DFT results

According to DFT-r2SCAN, Ba2NO3Ta (I4mm) has a density of 7.50 g/cm³, an energy above competing phases of 82 meV/atom and a cohesive energy of 6.29 eV/atom.

At the r2SCAN+rVV10 level, F5Fr2OTa (I4mm) shows a bulk modulus of 18 GPa, a shear modulus of 5 GPa and a Young's modulus of 15 GPa.

At the DFT-PBEsol level, PdTe2 (P-3m1) shows a density of states within about 0.2 eV of the Fermi level of 0.479 states/eV per atom, a mean Fermi velocity of 6.661 10⁵ m/s, a Drude plasma energy (mean over directions) of 5.760 eV, a Drude plasma energy (in the basal plane) of 5.947 eV, a Drude plasma energy (along c) of 5.366 eV and a resistivity times mean free path, ρλ (mean over directions) of 12.50 10⁻¹⁶ Ω m². Measurements on PdTe2 (P-3m1) find a plasma energy of 4.5 eV (roughly, in the basal plane, at a low temperature, from the optical conductivity's spectral weight, on a single crystal) and a plasma energy of 4.5 eV (in the basal plane, 10 K, infrared reflectivity).

At the r2SCAN with independent particles and HSE06's gap, where absorption reaches 1 per μm level, CuIn2NaO4 (P-3m1) (remark: by direct transitions alone, 2.31 eV above the indirect gap) shows a photon energy at which absorption reaches 1 per μm of 3.92 eV.